[r2SCAN] CaSn₀.₅Ru₀.₅O₃ (Pnma), random mixed crystal: cell volume per atom = 11.9 Å3/atom
[r2SCAN] Ga₃Zn₄CuBa₂ (P4̄m2): interband ε_2 at 3 eV = 13, interband ε_2 at 5 eV = 5.0
[r2SCAN] Y₂CmN₃ (P3̄m1): Fermi-level DOS projected onto Y 4d orbitals (per eV per Y atom) = 0.018, Cm 6d partial density of states at the Fermi level per eV per Cm atom = 0.021, Cm 5f partial density of states at the Fermi level per eV per Cm atom = 0.038, Fermi-level DOS projected onto N 2p orbitals (per eV per N atom) = 0.039
[SCAN+rVV10] Zr₂Sc₈CdMg (I4/mmm) (remark: doubtful: it includes the strain energy of another functional's geometry): mixing energy relative to MgSc₄Zr and CdSc₄Zr in the P4/mmm structure = -12.27 meV per atom
[r2SCAN] CuMn2(PO4)3 (P-1): calculated density = 3.66 g/cm³, energy relative to competing phases = 46 meV per atom, cohesive energy (E_coh) = 5.09 eV/atom
[LDA] MgGeIn₂O₅ (P3m1) (remark: doubtful): harmonic mean of the directional hole effective masses = 2.214 m_0
[r2SCAN+rVV10] CO₂ (P4₂/mnm) (remark: doubtful): cell volume per atom = 13.5 Å3/atom; vs measured: CO2 (Pa-3): volume 14.82 Å³/atom (150 K, diffraction)
[r2SCAN] Ti2Co5AlB2 (P4/mbm): worst-axis resistivity scaling figure of merit ρ_0 × λ = 41.2 ×10⁻¹⁶ Ω m², current spin polarization = 63 %
[HSE06] eulytine (Bi₄Si₃O₁₂), (110) surface plane, outermost layer a half-occupied layer of O, subsurface a half-occupied layer of Bi, a half-occupied layer of O, Si, 2 O, Bi, O, O, Si, O, O, Bi, 2 O, Si and 2 O, from the bulk band edges: surface electron affinity χ = 1.85 eV
[r2SCAN+rVV10] Nb₃SeI₄Br₃ (P3m1): theoretical direct gap E_g^dir = 0.88 eV, theoretical band gap including spin-orbit coupling = 0.82 eV
[DD-RSH-CAM] Ge₈Se₇S (P1̄), vacancy on the S sublattice (remark: further charges may be stable): (0/2+) level relative to the valence band maximum = 0.59 eV, (0/2+) level's depth below the conduction band minimum = 0.82 eV, (−/0) level relative to the valence band maximum = 0.86 eV, (−/0) level's depth below the conduction band minimum = 0.55 eV, (2−/−) level relative to the valence band maximum = 1.03 eV, (2−/−) level's depth below the conduction band minimum = 0.38 eV
[r2SCAN+DMFT at 600 K] 4H-RuBaO₃ (P6₃/mmc), double counting: following, kelvin: 600: relative DMFT spectral weight of the magnetic ions at the poorer gap edge (taken as 0 for no gap or a gap set by a wide band) = 0.00 %
[HSE06] breathing pyrochlore Cr₄InLiS₈: theoretical bandgap energy = 1.66 eV
[r2SCAN] Ru₃MgB₄ (Cmcm): unscreened plasma energy of the conduction electrons = 3.38 eV, minimum unscreened plasma energy over polarizations = 1.77 eV, lowest plasmon frequency = 23.78 eV, solar energy absorption of an opaque layer = 52 %, visible light transmittance of a 10 nm film = 23 %, spectral width of the hyperbolic regime = 0.15 eV
[r2SCAN] CaIr2GaSi, (100) film, about 8 Å thick (on the ordered crystal's own axes): electron work function = 4.16 eV
[HSE06] Ga₂ZnIr₂Co₂Ni (P4mm): DOS near E_F (about ±0.2 eV) = 0.198 states/eV per atom, spin polarisation near the Fermi level = 14.07 %, largest on-site spin moment = 1.752 Bohr magnetons
[r2SCAN+SOC] Ca4Sb2Te (I-42d), holes: Seebeck coefficient S at T = 600 K and doping concentration 1e+18 cm⁻³ = 495 uV/K, Seebeck coefficient S at T = 600 K and doping concentration 1e+19 cm⁻³ = 303 uV/K, Seebeck coefficient S at T = 600 K and doping concentration 1e+20 cm⁻³ = 144 uV/K, Seebeck coefficient S at T = 600 K and doping concentration 1e+21 cm⁻³ = 41 uV/K
[mBEEF] Al₅P₂Sb₃ (I4̄m2), (100) surface plane, t_film = 4.2 Å: surface ionisation energy = 5.42 eV
[HSE06] BiCa₄Te₂Br (I4/mmm): lowest ω_opt(Γ) (< 0 if imaginary) = 50.93 cm^-1
[r2SCAN shifted to the HSE06 gap+SOC] MgLiFrTe₂ (I4̄m2): n(0) = 2.23, high-frequency relative permittivity = 4.96, real refractive index (589 nm) = 2.37, Δn(λ → ∞) = 0.017, 589 nm birefringence = 0.020, Abbe value = 11
[PBEsol] V₃C₄ (Immm): lowest ω_opt(Γ) (< 0 if imaginary) = -214.2 cm^-1
[r2SCAN] MnHoGe (Pnma): occupation n_4p per Ge atom = 3.4, DOS-weighted average of E − E_F over occupied Ge 4p states = -2.77 eV
[HSE06] Al₅Pt₂Nb (I4/mmm): cell volume per atom = 15.3 Å3/atom
[r2SCAN+rVV10] In₂Se₂S (Cc): net magnetic moment μ = 0.00 Bohr magnetons per atom